At the DFT-r2SCAN level, monoclinic La3Al2I4(001) surface (space group #11) shows a surface energy per unit area of 0.02 J/m^2.
According to DFT-r2SCAN, Li2Ag3PuO6 (space group C2/m) (at 300 K) has a phonon thermal conductivity of 5.7 W/mK, an isotopically pure lattice thermal conductivity of 5.7 W/mK, a phonon thermal conductivity κph in grains of size 100 nm of 3.7 W/mK, a phonon thermal diffusivity Dph of 2.1 mm²/s, a CV of 2.65 MJ/(m³ K) and a Cv-weighted anharmonic phonon linewidth as % of frequency of 4.4.
According to diffusion Monte Carlo on cohesion (with LDA's fixed nodes, against r2SCAN), NaSbBrF3 (space group R32) has a ΔE_coh (DMC − DFT) of 0.00 eV atom⁻¹.
According to DFT-r2SCAN, orthorhombic KSb3O4Cl2 (space group #38) has a conduction-band effective mass along a of 0.43 mₑ, an electron effective mass along [010] of 0.45 mₑ and an effective mass of electrons along the crystallographic c axis of 49 mₑ.
At the DFT-PBEsol level, orthorhombic PdAl3 (space group #62) shows a DOS within ~0.4 eV of EF of 0.279 states/eV per atom.
At the r2SCAN+rVV10 level, monoclinic TlIn5S6 (space group #11) shows a ΔHf of -0.71 eV atom⁻¹.
According to DFT-HSE06, trigonal AgInSe2 (space group #156) has a theoretical band gap of 0.00 eV. In the lab, AgInSe2 (chalcopyrite, I-42d) shows a band gap of 1.24 eV.
According to DFT-r2SCAN, Sc3AgS (space group Cmcm) has a volume per atom of 20.6 A^3/atom.
At the DFT-PBE level, CoP3 skutterudite shows a volume per atom of 14.4 A^3/atom. Experiment gives CoP3 (Im-3) a volume of 14.33 Å³/atom (diffraction).
According to DFT-r2SCAN, TaIrZn2 (space group Pmmn) has a real dielectric function ε1(633 nm) of 5.5 and an Im(ε) at 633 nm of 23.
At the DFT-HSE06 level, v_Be in orthorhombic Cd2BeO3 (space group #36) shows a (0/2+) transition level above the valence band of 0.83 eV, a (0/2+) transition level below the conduction band of 1.32 eV, a (2-/0) transition level above the valence band of 1.67 eV and a (2-/0) transition level below the conduction band of 0.48 eV.
At the DFT-r2SCAN level, cubic Bi3Al5O12 (space group #230) shows a ΔHf of -2.52 eV atom⁻¹.